Simulation summary

Au5Sn [R32], -1.5% biaxial strain in the (0001) plane by r2SCAN → a-axis lattice constant 5.053 angstrom, length of lattice vector c 14.78 angstrom, mass density 16.82 g/cm^3, ⟨dNN⟩ 2.903 angstrom, shortest Au nearest-neighbour distance 2.887 angstrom, longest Au–neighbour distance in the first coordination sphere 3.014 angstrom; vs experiment: unstrained Au5Sn (ζ', hcp, R32): density = 17.08 g/cm³; unstrained Au5Sn (R32): a = 5.092, c = 14.333 Å (diffraction)
CO2 [P4_2/mnm] by HSE06+D3 (remark: doubtful: two programs disagree under rVV10) → a-axis lattice constant 4.344 angstrom
TeAs2 [P-3m1] by r²SCAN+D3(BJ) → a-axis lattice constant 3.912 angstrom, length of lattice vector c 16.81 angstrom
Cs4Na2Li2TeSe3 [Fmm2] by HSE06 → a-axis lattice constant 9.893 angstrom, b lattice parameter 9.987 angstrom, length of lattice vector c 16.28 angstrom, mass density 3.948 g/cm^3, ⟨dNN⟩ 3.131 angstrom, shortest Se nearest-neighbour distance 2.782 angstrom
monoclinic Ga2S3 [Cc] by optB86b-vdW → a-axis lattice constant 11.152 angstrom, b lattice parameter 6.416 angstrom, length of lattice vector c 7.064 angstrom, angle between the a and c axes 121.03 deg; vs experiment: a = 11.127, b = 6.412, c = 7.038 Å (monoclinic alpha'-Ga2S3, 300 K, powder XRD, on the paper's own axes)
YPb2 [Cmcm], +0.75% biaxial strain in the (100) plane by r2SCAN → a-axis lattice constant 4.497 angstrom, b lattice parameter 16.94 angstrom, length of lattice vector c 4.528 angstrom, mass density 9.692 g/cm^3, ⟨dNN⟩ 3.199 angstrom, shortest Y nearest-neighbour distance 3.236 angstrom; vs experiment: YPb2 (Cmcm): a = 4.55, b = 16.46, c = 4.45 Å (diffraction, on the paper's own axes)
WMoO6, sheet by r2SCAN → a-axis lattice constant 3.708 angstrom, b lattice parameter 3.821 angstrom, ⟨dNN⟩ 1.776 angstrom, out-of-plane distance between the outermost atoms 6.346 angstrom, shortest O nearest-neighbour distance 1.669 angstrom, longest O–neighbour distance in the first coordination sphere 2.023 angstrom
FeB-type YPt [Pnma] by optB86b-vdW → a-axis lattice constant 6.990 angstrom, b lattice parameter 4.500 angstrom, length of lattice vector c 5.545 angstrom
MnTiF6 [Fm-3m], +2% uniaxial strain along [111] by HSE06 → a-axis lattice constant 7.964 angstrom, mass density 2.852 g/cm^3, ⟨dNN⟩ 1.897 angstrom, shortest Ti nearest-neighbour distance 1.866 angstrom, longest Ti–neighbour distance in the first coordination sphere 1.866 angstrom, strain averaged over the two transverse directions -0.815 %; vs experiment: unstrained MnTiF6 (VF3 type, R-3c): density = 3.09 g/cm³ (powder, X-ray density)
kagome metal CsTi3Bi5 by optB86b-vdW → a-axis lattice constant 5.781 angstrom, length of lattice vector c 9.365 angstrom
NaVS2 [R3m] by PBEsol (remark: not the ground state) → a-axis lattice constant 3.506 angstrom, length of lattice vector c 19.88 angstrom, mass density 3.250 g/cm^3, ⟨dNN⟩ 2.520 angstrom, shortest S nearest-neighbour distance 2.421 angstrom, longest S–neighbour distance in the first coordination sphere 2.427 angstrom; vs experiment: a = 3.346, c = 21.02 Å (diffraction)
Cs2Ga2As2O [C2/m] by HSE06 → a-axis lattice constant 12.31 angstrom, b lattice parameter 4.123 angstrom, length of lattice vector c 8.597 angstrom, mass density 5.024 g/cm^3, ⟨dNN⟩ 2.453 angstrom, angle β between the conventional lattice vectors a and c 120.1 deg
CaIrO3 [Cmcm] by LAK → a-axis lattice constant 3.199 angstrom, b lattice parameter 9.937 angstrom, length of lattice vector c 7.312 angstrom; vs experiment: a = 3.143, b = 9.857, c = 7.292 Å (on the paper's own axes)
SrLaAsS [R3m] by HSE06 → a-axis lattice constant 4.346 angstrom, length of lattice vector c 21.21 angstrom, mass density 4.790 g/cm^3, ⟨dNN⟩ 3.034 angstrom
HfZr2TiN4 [P-6m2] by r2SCAN → a-axis lattice constant 3.118 angstrom, length of lattice vector c 10.76 angstrom, mass density 8.518 g/cm^3, ⟨dNN⟩ 2.233 angstrom, separation of the closest pair of atoms 2.196 angstrom
MnPd9Ag2 [P4/mmm] by r2SCAN → a-axis lattice constant 3.928 angstrom, length of lattice vector c 11.85 angstrom